First-principles data

Al2InPAs2 (space group #44) by PET-OMat-S (machine-learned potential) => ΔH_f -0.41 eV/atom
Ni2SiSe (space group #187) by DFT (PBE) => ΔH_f -0.30 eV/atom
GaY2TlS4 (space group #166) by hybrid DFT (HSE06) => ΔH_f -1.58 eV/atom
SnZnCa (space group #216) by hybrid DFT (HSE06) => ΔH_f -0.34 eV/atom
chalcopyrite CdSiAs2 (space group I-42d) by r2SCANh => ΔH_f -0.22 eV/atom [lab value: formation enthalpy = -74.5 kJ/mol, or -0.193 eV/atom]
YO(NO3) (yttrium oxide nitrate) (space group #59) by r2SCAN+D4 => ΔH_f -1.80 eV/atom
KAu4Si (space group Cmcm) by DFT (r2SCAN) => ΔH_f -0.18 eV/atom
GaMg4LiP4 (space group #12) by LAK => ΔH_f -0.69 eV/atom
HfAuAl (space group P-6m2) by DFT (r2SCAN) => ΔH_f -0.60 eV/atom
Pd2In3 (space group P-3m1) by PET-OMat-S (machine-learned potential) => ΔH_f -0.47 eV/atom [lab value: formation enthalpy = -285 kJ/mol (300 K, high-temperature direct drop calorimetry)]
MnCu2Se4 (space group #122) by DFT (r2SCAN) => ΔH_f -0.31 eV/atom
Co2ThB6 (space group #71) by DFT (r2SCAN) => ΔH_f -0.44 eV/atom
In2Sc2AlYN6 (space group #5) by PET-MAD-S 1.6 (machine-learned potential) => ΔH_f -1.21 eV/atom
KV3Sb5 (potassium vanadium antimonide) (space group #191) by r2SCAN+rVV10 => ΔH_f -0.30 eV/atom
NaInC2O6 (space group #14) by DFT (r2SCAN) => ΔH_f -1.70 eV/atom
SnSSe (space group #11), ultrathin sheet, thickness 1 layer by r2SCAN+D3(BJ) (remark: doubtful: it includes the strain energy of another functional's geometry) => ΔH_f -0.45 eV/atom